First-principles data

When La2Co2S5 (P21/c, No. 14) is calculated with r²SCAN+rVV10, the atomic volume is 20.3 Å³ per atom.
We ran PBEsol on NbTiSe4 (Cmmm) and found that its atomic volume is 22.3 Å³ per atom.
We ran r2SCAN on Hf3V2Ge3 (P63/mcm) and found that its atomic volume is 16.9 Å³ per atom.
When PbBi4Te7 (P-3m1) is calculated with r²SCAN+rVV10, the atomic volume is 34.8 Å³ per atom.
When cyanospinel potassium tetracyanocadmate is calculated with vdW-DF2, the atomic volume is 25.0 Å³ per atom. As measured, it has a volume of 24.06 Å³/atom (diffraction).
We ran r²SCAN+rVV10 on Rb4BiNp3S8 (R-3m, No. 166) and found that its atomic volume is 28.6 Å³ per atom.
When SrPbS2 (R-3m, No. 166) is calculated with PBEsol, the atomic volume is 26.4 Å³ per atom.
When Nb2MoAu2 (I4/mmm, No. 139) is calculated with r2SCAN, the atomic volume is 17.1 Å³ per atom.
We ran r²SCAN+rVV10 on Sc2BiTe (Pbcm) and found that its atomic volume is 26.4 Å³ per atom.
We ran r²SCAN+U on Ni3In2O6 (C2/m, No. 12) and found that its atomic volume is 11.2 Å³ per atom.
When Cr3Al2B2 (Cmmm, No. 65) (+1% biaxial strain in the (001) plane) is calculated with PET-OMat-S (machine-learned potential) (remark: not the ground state), the atomic volume is 10.9 Å³ per atom.
When TaICl3 (Immm, No. 71) is calculated with r²SCAN+rVV10, the atomic volume is 28.0 Å³ per atom.
We ran PET-OMAD-S+D3(BJ) (machine-learned potential) on pyrochlore Sc2Si2O7 (Fd-3m) (at 8 GPa) and found that its atomic volume is 8.7 Å³ per atom. Measurements on Sc2Si2O7 (C2/m) at ambient pressure find a volume of 11.47 Å³/atom (diffraction).
When CaZrSO6 (P312, No. 149) is calculated with PET-OMat-S (machine-learned potential), the atomic volume is 12.4 Å³ per atom.
When VCr3 (Fm-3m) is calculated with r2SCAN, the atomic volume is 12.8 Å³ per atom.
We ran PBEsol on SrScInO4 (Cmc21) and found that its atomic volume is 12.9 Å³ per atom.